Simulation summary

Crystal; Space group; measured; Functional; Volume [Å³/atom]
PbZrO3; R-3; PbZrO3 (Pbam): volume 14.25 Å³/atom (300 K, diffraction); r2SCAN+rVV10; 16